We ran r²SCAN+U on MnSb2O6 in P321 (remark: the magnetic order is undecided) and found that its maximum magnetic moment on an individual atom is 4.23 Bohr magnetons, its magnetic polarization J is 0.18 T and its E(lowest non-FM order) − E(FM) is -4 meV per magnetic atom. Measurements on MnSb2O6 (P321) find an ordered moment of 4.12 μB (for Mn, 6 K, neutron powder diffraction) and a saturation moment per atom of 0.5444 μB (trigonal chiral layered, powder, in a saturating field, 2.4 K, pulsed-field magnetisation).
We ran DFT-r2SCAN on Zr3Mn2Ga6 in Pmmn and found that its maximum magnetic moment on an individual atom is 3.49 Bohr magnetons, its magnetic polarization J is 0.00 T, its absolute spin polarisation at the Fermi level is 0.00 % and its E(lowest non-FM order) − E(FM) is -28 meV per magnetic atom.
When tetragonal MnFe$_{8}$ in I4/mmm, tetragonal is calculated with DFT-r2SCAN, the maximum magnetic moment on an individual atom is 3.56 Bohr magnetons, the magnetic polarization J is 1.84 T, the absolute spin polarisation at the Fermi level is 54 % and the E(lowest non-FM order) − E(FM) is -14 meV per magnetic atom.
When Mn2FeRhSi in P21 is calculated with DFT-r2SCAN, the maximum magnetic moment on an individual atom is 3.75 Bohr magnetons, the magnetic polarization J is 1.12 T, the absolute spin polarisation at the Fermi level is 2 % and the E(lowest non-FM order) − E(FM) is -32 meV per magnetic atom.
When beta-bismuth iron oxide in Pnma, orthorhombic is calculated with r²SCAN+U+rVV10, the maximum magnetic moment on an individual atom is 3.94 Bohr magnetons, the magnetic polarization J is 0.00 T and the E(lowest non-FM order) − E(FM) is -203 meV per magnetic atom. In experiments on BiFeO3 (rhombohedral, R3c), the saturation magnetisation is 0.00616 T (film, weak ferromagnetism, from M-H loop). In experiments on BiFeO3 (rhombohedrally distorted perovskite, R3c), the ordered moment is 4.11 μB (single crystal, for Fe).
We ran DFT-r2SCAN on orthorhombic MnGaSi in Fdd2, orthorhombic and found that its maximum magnetic moment on an individual atom is 2.15 Bohr magnetons, its magnetic polarization J is 0.00 T and its E(lowest non-FM order) − E(FM) is -170.5 meV per magnetic atom.
When NaNiMn12Fe3W6O36 in P1 is calculated with r²SCAN+U (remark: the magnetic order is undecided), the maximum magnetic moment on an individual atom is 4.18 Bohr magnetons, the magnetic polarization J is 0.71 T and the E(lowest non-FM order) − E(FM) is -32 meV per magnetic atom.
We ran DFT-r2SCAN on monoclinic SrCaCoN$_{2}$ in C2/m, monoclinic and found that its maximum magnetic moment on an individual atom is 1.67 Bohr magnetons, its magnetic polarization J is 0.00 T and its E(lowest non-FM order) − E(FM) is -152 meV per magnetic atom.
When NdCo12B6 in R-3m, No. 166 is calculated with DFT-r2SCAN (remark: 4f moments left out), the maximum magnetic moment on an individual atom is 1.35 Bohr magnetons, the magnetic polarization J is 0.60 T, the absolute spin polarisation at the Fermi level is 28 % and the E(lowest non-FM order) − E(FM) is 8 meV per magnetic atom. In experiments on NdCo12B6 (R-3m), the saturation moment per atom is 0.463 μB (SrNi12B6 type, 4.2 K).
When monoclinic AgHfF$_{6}$ in C2/m, monoclinic is calculated with DFT-r2SCAN, the maximum magnetic moment on an individual atom is 0.64 Bohr magnetons, the magnetic polarization J is 0.00 T and the E(lowest non-FM order) − E(FM) is -9 meV per magnetic atom.
When orthorhombic LaFeGeSi in Cmcm, orthorhombic is calculated with DFT-r2SCAN (remark: the magnetic order is undecided), the maximum magnetic moment on an individual atom is 2.86 Bohr magnetons, the magnetic polarization J is 0.00 T, the absolute spin polarisation at the Fermi level is 0.00 % and the E(lowest non-FM order) − E(FM) is -1 meV per magnetic atom.
When ThPa2Te3 in Cmcm is calculated with vdW-DF-cx (remark: the magnetic order is undecided), the maximum magnetic moment on an individual atom is 0.57 Bohr magnetons, the magnetic polarization J is 0.10 T, the absolute spin polarisation at the Fermi level is 39 % and the E(lowest non-FM order) − E(FM) is 2 meV per magnetic atom.
We ran DFT-r2SCAN on monoclinic SrYO$_{2}$ in P2$_{1}$/m, monoclinic and found that its maximum magnetic moment on an individual atom is 0.10 Bohr magnetons, its magnetic polarization J is 0.00 T and its absolute spin polarisation at the Fermi level is 6 %.
We ran DFT-r2SCAN on monoclinic La$_{2}$Fe$_{2}$Ge$_{2}$N in C2/m, monoclinic and found that its maximum magnetic moment on an individual atom is 2.45 Bohr magnetons, its magnetic polarization J is 0.00 T, its absolute spin polarisation at the Fermi level is 0.00 % and its E(lowest non-FM order) − E(FM) is -136 meV per magnetic atom.
When cubic Cu$_{6}$MoO$_{8}$ in Pm-3, cubic is calculated with DFT-r2SCAN (remark: the magnetic order is undecided), the maximum magnetic moment on an individual atom is 1.22 Bohr magnetons and the magnetic polarization J is 0.00 T.
When tetragonal W$_{2}$Mn in I4/mmm, tetragonal is calculated with DFT-r2SCAN, the maximum magnetic moment on an individual atom is 2.88 Bohr magnetons, the magnetic polarization J is 0.00 T, the absolute spin polarisation at the Fermi level is 0.00 % and the E(lowest non-FM order) − E(FM) is -68 meV per magnetic atom.